Simulation summary

Task: estimate the Boltzmann equation in r2SCAN+rVV10 result for GeIr2Te3 (P2_1) (temperature: 300) (remark: without scattering by electrons).
Answer: mean phonon thermal conductivity κph at 300 K calculated using r2SCAN with van der Waals corrections 15.2 W/(m K), r2SCAN BTE phonon thermal conductivity κph in the direction of poorest heat conduction at 300 K 14.02 W/(m K) and lattice thermal conductivity anisotropy ratio κ_max/κ_min at 300 K (BTE, r2SCAN) 1.14

Task: estimate the r2SCAN meta-GGA result for MnLi7N4 (P4_2/nmc).
Answer: mean atomic volume 8.9 Å^3/atom
In the lab, MnLi7N4 (P-43n) shows a volume of 9.10 Å³/atom (293 K, diffraction).

Q: What does r2SCAN meta-GGA give for Rh2RuTi3 (P4/mmm)?
A: The (ρλ)_max (worst transport axis) is 17.2 ×10⁻¹⁶ Ω m².

Q: What does r2SCAN meta-GGA give for α-yttrium fluorosulfide (P4/nmm)?
A: The ΔEf is -3.35 eV/atom.

Q: What does r2SCAN with HSE06 band edges give for nickel replacing strontium in Sr2BaO3 (P-3m1) (growth conditions giving the lowest defect formation energy)?
A: The defect formation energy at the valence band maximum (q = 0) is 1.85 eV, the defect formation energy at the valence band maximum (q = -1) is 4.92 eV and the defect formation energy at the valence band maximum (q = -2) is 8.74 eV.

Task: estimate the r2SCAN meta-GGA result for a dilute Ru solute in theta-TaN (P-6m2) (remark: it replaces Ta; with a chemical potential of -1.59 eV for the replaced atom).
Answer: solution enthalpy referenced to the pure solute element 2.36 eV

Q: What does mBEEF give for the PdNb2(100) surface (Fmmm) (d_slab = 3.6 Å)?
A: The calculated bandgap is 0.00 eV.

Q: What does r2SCAN meta-GGA give for stillwellite-type BaBAsO5?
A: The electric field gradient Vzz at Ba is -11.6 ×10²¹ V/m², the Ba-site field-gradient asymmetry parameter is 0.29, the magnitude of the Ba quadrupole coupling constant is 66.2 MHz, the position of the highest-frequency peak in the barium NQR spectrum is 33.5 MHz, the electric field gradient Vzz at B is -0.76 ×10²¹ V/m² and the B-site field-gradient asymmetry parameter is 0.84.

Q: What does r2SCAN meta-GGA give for SnAlTi2 (P4/mmm)?
A: The unscreened Drude plasma energy is 4.09 eV, the smallest eigenvalue of the unscreened plasma frequency tensor is 3.58 eV, the lowest bulk plasmon energy is 16.34 eV, the total solar absorptance of an opaque surface is 45 %, the visible light transmission (VLT) through a 10 nm film is 31 % and the bandwidth of hyperbolic dispersion is 0.00 eV.

Task: estimate the r2SCAN meta-GGA result for inverse perovskite InSc3N.
Answer: density ρ 4.96 g/cm3, decomposition energy ΔEd (compound minus competing phases) -113 meV/atom, atomisation energy per atom 5.12 eV/atom and Fermi-level density of states 0.47 per eV per atom

Q: What does DFT (PBEsol) give for a (110) film of GaInAs2 (about 8 Å thick, with antimony in place of the outermost arsenic)?
A: The avg. NN distance rNN is 2.521 Å, the vertical height h between the lowest and highest atoms is 7.532 Å and the minimum distance d_min from a substitution site to any atom in the rest of the slab is 2.581 Å.

Task: estimate the r2SCAN meta-GGA result for Ir2Pt (Immm).
Answer: total DOS at the Fermi energy calculated with SOC 1.18 per eV per atom and cohesive energy including spin-orbit coupling 5.90 eV/atom

Q: What does r2SCAN meta-GGA give for SnCdCa (P6_3/mmc)?
A: The ΔEf is -0.53 eV/atom.

Q: What does r2SCAN meta-GGA give for Zr2Hf3CaN6 (C2/m)?
A: The incompressibility is 234 GPa.

Q: What does r2SCAN+rVV10 shifted to the HSE06 gap give for RbIrSe2 (P-3m1)?
A: The ordinary refractive index at 589 nm is 3.54 and the refractive index for 589 nm light polarised parallel to the c-axis is 2.87.

Task: estimate the r2SCAN meta-GGA result for RuYCaSrO6 (Pc) (T/K = 600).
Answer: phonon frequency below which 50% of the heat is carried for a grain size of 100 nm 63 cm^-1 and phonon frequency below which 90% of the heat is carried for a grain size of 100 nm 210 cm^-1

Task: estimate the r2SCAN+rVV10 result for Rb2U3SnS8 (R3m).
Answer: electric field gradient Vzz at Sn -8.82 ×10²¹ V/m² and Sn-site field-gradient asymmetry parameter 0.00

Task: estimate the r2SCAN meta-GGA result for Cu2InGaO4 (P-3m1).
Answer: mean atoms-in-molecules (AIM) basin volume for Cu 15.7 Å³, mean atoms-in-molecules (AIM) basin volume for In 10.9 Å³, mean atoms-in-molecules (AIM) basin volume for Ga 7.7 Å³ and mean atoms-in-molecules (AIM) basin volume for O 12.0 Å³

Q: What does r2SCAN+rVV10 give for V5Te8 (P-3m1)?
A: The unsigned on-site spin magnetic moment (Te, w/ SOC) is 0.17 μB and the total ms (with SOC) is 9.38 μB per formula unit.

Task: estimate the r2SCAN meta-GGA result for CoFe3 (P4/nmm).
Answer: absorptive part of the interband relative permittivity at 3 eV 17 and absorptive part of the interband relative permittivity at 5 eV 5.6

Q: What does DFT (PBEsol) give for PtVTi2 (P4/mmm)?
A: The ΔEf is -0.54 eV/atom.

Q: What does r2SCAN+rVV10 with HSE06 band edges give for rhombohedral SrZrN2(10-14) with an orthorhombic ScAlN2(010) [wurtzite (10-10)] overlayer?
A: The valence band discontinuity ΔEv (positive if higher in ScAlN2) is -0.58 eV and the conduction band discontinuity ΔEc (positive if higher in ScAlN2) is 2.48 eV.

Q: What does PBEsol+DMFT at 600 K with a fixed double counting, paramagnetic give for Mn4C3N (P-6m2) (double counting: fixed, bands: pbesol, kelvin: 600)?
A: The Eg (DMFT, paramagnetic) is 0.0 eV, the DMFT quasiparticle mass enhancement m*/mb is 1.33, the coefficient of the T-linear electronic heat capacity per formula unit in DMFT is 11.2 mJ/(mol K²), the largest long-lived local moment along one axis in paramagnetic DMFT is 0.21 μB and the maximum root-mean-square z component of the instantaneous local moment in DMFT is 1.88 μB.

Q: What does r2SCAN meta-GGA give for Zn2MgSc3 (P4/mmm)?
A: The closest Sc–Zn contact distance is 2.86 Å and the closest Sc–Mg contact distance is 3.15 Å.